Computed values

crystal	space group	system	method	remark	result	measured
fcc Al(110) on cubic KTaO3(110), fit 2	-	-	r2SCAN+rVV10	this method failed a lab check: work of separation	work of separation 1.51 J/m²	-
cubic zinc platinum oxide Zn2Pt2O7	Fd-3m, #227	-	DFT-r2SCAN	-	electrons per atom (filled shells, Zn 3d) 9.9; band centre from the Fermi level (filled shells, Zn 3d) -4.99 eV; electrons per atom (filled shells, Pt 5d) 7.3; band centre from the Fermi level (filled shells, Pt 5d) -4.38 eV; electrons per atom (filled shells, O 2p) 4.9; band centre from the Fermi level (filled shells, O 2p) -3.44 eV	-
orthorhombic gadolinium gallium oxide Gd3GaO6	Cmc21, #36	temperature: 300	Boltzmann equation in r2SCAN	without scattering by spins	mean lattice thermal conductivity in r2SCAN at 300 K 5.04 W/(m K); lattice thermal conductivity in its worst direction at 300 K by the Boltzmann equation in r2SCAN 4.07 W/(m K); ratio of the best direction's lattice thermal conductivity to the worst's at 300 K by the Boltzmann equation in r2SCAN 1.53	thermal conductivity = 3.2 W/(m K) (polycrystal, 98% dense, 295 K, laser flash)
orthorhombic nickel thorium nitride NiTh5N4	Cmcm, #63	-	DFT-r2SCAN	-	net moment 0.00 μB per atom	-
tetragonal K2SrGeO4	I-4, #82	-	DFT-r2SCAN	-	electrons per atom (filled shells, K 3p) 6.0; band centre from the valence band top (filled shells, K 3p) -12.19 eV; electrons per atom (filled shells, Ge 4s) 0.5; band centre from the valence band top (filled shells, Ge 4s) -5.58 eV; electrons per atom (filled shells, Ge 4p) 1.0; band centre from the valence band top (filled shells, Ge 4p) -2.77 eV	-
orthorhombic Ir-Zn compound IrZn2	Cmcm, #63	-	DFT-r2SCAN	-	states at the Fermi level per eV per atom of its element (Ir 5d) 0.27; states at the Fermi level per eV per atom of its element (Zn 3d) 0.009	-
MnPd4Sb	C2/m	-	DFT-r2SCAN	-	volume 15.8 Å³ per atom	-
HfNb2VC4	I4/mmm	(100) surface, 4.4 Å film	MACE-MPA-0 (machine-learned potential)	-	surface energy 1.79 J/m²	-
phosgenite-type lead bromocarbonate	-	-	DFT-r2SCAN	-	rms displacement along one axis at 0 K (Pb) 0.043 Å; rms displacement along one axis at 0 K (C) 0.056 Å; rms displacement along one axis at 0 K (O) 0.069 Å; rms displacement along one axis at 0 K (Br) 0.055 Å	-
monoclinic strontium gallium phosphide Sr3Ga2P4	C2/c, #15	phosphorus-site vacancy, site (0.16, 0.08, 0.58), multiplicity 8, Wyckoff letter f	r2SCAN with HSE06 band edges	further charges may be stable	transition level above valence band (+3/+2) 0.10 eV; transition level below conduction band (+3/+2) 1.67 eV; transition level above valence band (+2/+1) 0.19 eV; transition level below conduction band (+2/+1) 1.58 eV; transition level above valence band (+1/0) 0.90 eV; transition level below conduction band (+1/0) 0.88 eV	-
Ag2InAl2	P4/mbm	-	DFT-r2SCAN	-	interband ε2 (0.5 eV) 63; interband ε2 (0.75 eV) 60; interband ε2 (1 eV) 67; interband ε2 (1.25 eV) 59; interband ε2 (1.5 eV) 48; interband ε2 (2 eV) 29	-
orthorhombic Cu-Au-In compound Cu2Au3In	Cmmm, #65	-	DFT-r2SCAN	-	absorption of a small sphere in water (400 to 700 nm) 24 μm²/μm³; absorption of a small sphere in water (700 to 1350 nm) 1.5 μm²/μm³	-
monoclinic Ca-Pd-Ga compound Ca4PdGa	C2/c, #15	-	DFT-r2SCAN	-	resistivity times mean free path along worst axis 33.0 ×10⁻¹⁶ Ω m²; spin polarisation of current 2 %	-
hexagonal La-Cu-Pb-Sn compound La2Cu2PbSn	P-6m2, #187	biaxial ε∥ = -0.8%, (0001) plane	DFT-r2SCAN	-	volume 25.3 Å³ per atom	-
orthorhombic cesium zirconium selenide Cs2ZrSe3	Cmcm, #63	T = 300 K	r2SCAN+rVV10	-	lattice thermal conductivity within one 100 nm grain (a) 0.24 W/(m K); lattice thermal conductivity within one 100 nm grain (b) 0.32 W/(m K); lattice thermal conductivity within one 100 nm grain (c) 1.0 W/(m K)	-
tetragonal calcium platinum zinc germanide Ca2Pt4Zn3Ge	P-4m2, #115	-	DFT-r2SCAN	-	interband ε2 (0.5 eV) 72; interband ε2 (0.75 eV) 44; interband ε2 (1 eV) 39; interband ε2 (1.25 eV) 36; interband ε2 (1.5 eV) 28; interband ε2 (2 eV) 15	-
monoclinic Ca2SnGeSe4	P2/m, #10	-	r2SCAN+rVV10	-	elastic constant (C11) 97.5 GPa; elastic constant (C12) 27.6 GPa; elastic constant (C13) 41.2 GPa; elastic constant (C22) 96.7 GPa; elastic constant (C23) 41.2 GPa; elastic constant (C33) 91.5 GPa	-
silicon (Si)	-	platinum on a lattice site paired with boron on a lattice site	DFT-r2SCAN	-	transition level above valence band (+1/0) 0.16 eV; transition level above valence band (0/-1) 0.57 eV	-
rhombohedral Fe-Co-Ni compound Fe2Co3Ni2	R3m, #160	(11-20) face, slab thickness = 4.9 Å	r2SCAN+rVV10	doubtful: it includes the strain energy of another functional's geometry	surface energy 2.75 J/m²	-
rhombohedral CaTi(SO4)3	R3c, #161	-	DFT-HSE06	-	electronic permittivity 2.74; refractive index 1.66; birefringence 0.007; reflectance below the gap 0.061; electronic polarisability 21.8 Å³ per formula unit	-
Ru2GeSi	P4/mmm	-	DFT-r2SCAN	-	plasma frequency 6.23 eV; rms Fermi velocity 11.5 ×10⁵ m/s; resistivity times mean free path 15.0 ×10⁻¹⁶ Ω m²; lowest plasma frequency 6.21 eV; highest plasma frequency 6.25 eV; resistivity times mean free path along best axis 14.9 ×10⁻¹⁶ Ω m²	-
trigonal palladium metaarsenate (PdAs2O6)	P-31m, #162	ε_biax = +1% in the (10-10) plane, all other strains zero	LAK	-	density of states within about 0.2 eV of the Fermi level 0.459 states/eV per atom	-
SrCuSF	P4/nmm	F vacancy	r2SCAN with HSE06 band edges	-	zero phonon line (hole capture at charge 0) 2.03 eV; relaxation energy (hole capture at charge 0) 0.78 eV; mean phonon energy (hole capture at charge 0) 24 meV; lower bound on the Huang Rhys factor (hole capture at charge 0) 32.2; classical barrier to nonradiative capture (hole capture at charge 0) 0.51 eV; emission peak if radiative (hole capture at charge 0) 1.25 eV	-
cubic strontium thallium oxide SrTlO3	Pm-3m, #221	-	rMGGAC	-	density of states within about 0.2 eV of the Fermi level 0.238 states/eV per atom	-